{"formula": "V₂Ru", "sg": "I4/mmm, #139", "xc": "r2SCAN", "unscreened Drude plasma energy [eV]": 5.76, "minimum principal-axis bare plasma energy ħω_p,min [eV]": 5.23, "position of the lowest plasmon resonance [eV]": 10.69, "solar absorptance of an opaque sample [%]": 37, "luminous transmittance T_lum for a 10 nm thin film [%]": 10, "hyperbolic bandwidth [eV]": 0.00}
{"formula": "Sr₅Nb₄O₁₅", "sg": "P321, #150", "xc": "HSE06", "calculated smallest valence-to-conduction band separation at the same k-point [eV]": 4.36, "observed": "Sr5Nb4O15 (P-3c1): optical gap = 4.04 eV (at an unstated temperature, from the onset of diffuse reflectance, on a powder)"}
{"formula": "LaCuZnP₂", "sg": "P3m1, #156", "case": "at 300 K", "xc": "r2SCAN", "median free path ℓ of the phonons that carry heat [nm]": 33, "median heat-carrier speed [km s⁻¹]": 2.5, "median relaxation time τ of the heat carriers [ps]": 13}
{"formula": "RbCeCdS₃", "sg": "Cmcm, #63", "xc": "HSE06", "calculated smallest valence-to-conduction band separation at the same k-point [eV]": 3.38}
{"formula": "MnRuSi₂", "sg": "P4/mmm, #123", "xc": "r2SCAN", "modulus of rigidity (G) [GPa]": 107, "Young modulus [GPa]": 281, "Poisson's ratio": 0.32, "density [g/cc]": 7.67, "bulk modulus B [GPa]": 259, "universal elastic anisotropy index": 0.40}
{"formula": "ZnFeSnF₆", "sg": "C2, #5", "xc": "r2SCAN+U", "energy above the hull (EAH) [meV atom⁻¹]": 60, "density [g/cc]": 4.54, "formation energy per atom including spin-orbit coupling [eV per atom]": -2.456}
{"formula": "AlBiS", "sg": "Cmc2₁, #36", "xc": "OFR2", "DOS near E_F (about ±0.2 eV) [states/eV per atom]": 0.141}
{"formula": "HfTi₂SSe₅", "sg": "P3m1, #156", "xc": "rVV10", "DOS near E_F (about ±0.2 eV) [states/eV per atom]": 0.234}
{"formula": "F-43m VFeSb(110) on Pm-3m ScF3(110)", "xc": "r2SCAN+rVV10", "work of separation [J/m2]": 1.20, "shortest nearest-neighbor distance across the interface [angstrom]": 1.94, "interface dipole potential [eV]": -1.61}
{"formula": "La₅Ga₃", "sg": "I4/mcm, #140", "xc": "r2SCAN", "net spin moment [μB per atom]": 0.0}
{"formula": "TiPt₇Ge₂", "sg": "I4/mmm, #139", "xc": "r2SCAN", "unscreened Drude plasma energy [eV]": 3.81, "minimum principal-axis bare plasma energy ħω_p,min [eV]": 3.15, "position of the lowest plasmon resonance [eV]": 21.87, "solar absorptance of an opaque sample [%]": 40, "luminous transmittance T_lum for a 10 nm thin film [%]": 14, "hyperbolic bandwidth [eV]": 0.00}
{"formula": "NiCo2IrSe8", "sg": "P2/m", "xc": "r2SCAN", "m(Ni) [Bohr magnetons]": -1.13, "m(Co) [Bohr magnetons]": 1.41}
{"formula": "Fe₂V₂O₇", "sg": "C2/c, #15", "xc": "r2SCAN+U", "heat of formation [eV per atom]": -2.1}
{"formula": "TiAl₂Ge", "sg": "Cmcm, #63", "case": "(111) slab", "xc": "r2SCAN", "surface energy γ [J/m2]": 0.9}
{"formula": "Rb₂CuCoBr₆", "sg": "P-1, #2", "xc": "r2SCAN+U+rVV10", "energy above the hull (EAH) [meV atom⁻¹]": 30, "density [g/cc]": 4.57}
{"formula": "Sc₅SiTe₅", "sg": "C2/m, #12", "xc": "r2SCAN+rVV10", "incompressibility [GPa]": 60}
{"formula": "Mg3N2", "sg": "R-3c", "case": "holes", "xc": "HSE06+SOC", "maximum PF/τ at 300 K [×10¹⁰ W/(m K² s)]": 15, "maximum PF/τ at 600 K [×10¹⁰ W/(m K² s)]": 37, "maximum PF/τ at 900 K [×10¹⁰ W/(m K² s)]": 51}
{"formula": "SrCoGaO6", "sg": "P-31m", "xc": "PBEsol", "remark": "doubtful: two programs disagree under PBEsol", "net spin moment [μB per atom]": 0.2}
{"formula": "Cs2Sn2Se2S", "sg": "C2/m", "xc": "r2SCAN+rVV10", "heat of formation [eV per atom]": -0.9}
{"formula": "BaPdNpO6", "sg": "P-31c", "xc": "r2SCAN shifted to the HSE06 gap", "ordinary-ray index of refraction at a wavelength of 589 nm": 2.39, "real part of the refractive index for E ∥ c at 589 nm": 2.14}
{"formula": "Sr3Pd2As4", "sg": "C2/m", "xc": "r2SCAN", "absorptive part of the interband relative permittivity at 3 eV": 9.7, "absorptive part of the interband relative permittivity at 5 eV": 5.6}
{"formula": "SrY₃Si₄", "sg": "Imm2, #44", "xc": "r2SCAN+rVV10", "average vacancy-set energy [eV]": 1.78}
{"formula": "K7SmIrTa7O24", "sg": "P1", "xc": "r2SCANh", "remark": "4f levels left out", "calculated band-gap energy (incl. SOC) [eV]": 1.66}
{"formula": "BaIrF6", "sg": "R-3", "xc": "r2SCAN", "nearest-neighbour bond length d(Ir–F) [angstrom]": 1.95, "nearest-neighbour bond length d(Ba–F) [angstrom]": 2.80}
{"formula": "Rb2Ge4O7", "sg": "P-3m1", "xc": "r2SCAN", "V_zz(Rb) [×10²¹ V/m²]": 1.75, "EFG asymmetry parameter η at the Rb site": 0.00, "absolute value of eQV_zz/h at the rubidium nucleus [MHz]": 5.64, "max. NQR freq. (Rb) [MHz]": 2.82}
{"formula": "Y₄Au₅In", "sg": "P4/mmm, #123", "xc": "r2SCAN", "average Bader volume per Y atom [Å³]": 15.3, "average Bader volume per Au atom [Å³]": 28.7, "average Bader volume per In atom [Å³]": 20.5}
{"formula": "MgZr5", "sg": "P4/mmm", "xc": "r2SCAN", "calculated band gap E_g [eV]": 0.0}
{"formula": "PdCrIrO₆", "sg": "P-31c, #163", "xc": "r2SCAN", "heat of formation [eV per atom]": -1.1}
{"formula": "ZrGeSb", "sg": "P4/nmm, #129", "xc": "PBEsol+SOC", "Drude plasma energy [eV]": 4.3, "root-mean-square Fermi velocity [×10⁶ m/s]": 0.65, "electronic density of states N(E_F) for both spin directions [per eV per atom]": 0.34, "Eliashberg coupling constant λ": 0.31, "electron-phonon coupling parameter for transport": 0.33, "energy below which phonons contribute 50% of the transport coupling constant λ_tr [meV]": 20}
{"formula": "Hf₄Os₃Zn", "sg": "Im-3m, #229", "xc": "r2SCAN", "heat of formation [eV per atom]": -0.6}
{"formula": "Mg₃SeTe₂", "sg": "Cc, #9", "case": "(010) slab, 13.3 Å film", "xc": "WC", "E_vac − E_CBM [eV]": 3.2}
{"formula": "ScSbO3", "sg": "R3m", "xc": "r2SCAN", "elastic stiffness constant C11 [GPa]": 187, "elastic stiffness constant C12 [GPa]": 96.6, "elastic stiffness constant C13 [GPa]": 44.0, "elastic stiffness constant C33 [GPa]": 105, "elastic stiffness constant C44 [GPa]": 24.9, "elastic stiffness constant C14 [GPa]": -5.9}